First-principles data

MACE-MPA-0+D3(BJ) (machine-learned potential) run on cassiterite (tin dioxide), -3% biaxial strain in the (001) plane finished: mean atomic volume = 12 Å³/atom [expt.: unstrained SnO2 (P42/mnm): volume = 11.92 Å³/atom (diffraction)]